Ba3Y4O9 (R32) by r2SCAN0 => computed minimum direct band gap 5.82 eV, crystallographic density Dx 5.61 g cm⁻³, ΔE vs. competing phases 27 meV per atom; vs observed: Ba3Y4O9 (R3): band gap = 5.59 eV (powder, diffuse reflectance)
Na2Mn2SnS6 (C2/m, no. 12) by r²SCAN => average partial charge on sodium by Bader partitioning 0.86 e, average partial charge on manganese by Bader partitioning 1.36 e, average partial charge on tin by Bader partitioning 1.73 e, average partial charge on sulfur by Bader partitioning -1.03 e
C11H7ClO3 (P-1, no. 2) by r2SCAN+rVV10 => number of electrons in occupied 2p states per C atom 2.6, carbon 2p band centre (filled states only, valence band top at zero) -5.30 eV, number of electrons in occupied 1s states per H atom 0.7, hydrogen 1s band centre (filled states only, valence band top at zero) -5.74 eV, number of electrons in occupied 2p states per O atom 4.3, oxygen 2p band centre (filled states only, valence band top at zero) -3.97 eV
KTa0.5Sb0.5O3–LaGaO3 heterointerface, strained to LaGaO3 (001) by a dielectric-dependent hybrid + spin-orbit coupling (remark: this method failed a lab check: barrier for electrons) => conduction-band edge of LaGaO3 above that of KTa0.5Sb0.5O3 0.727 eV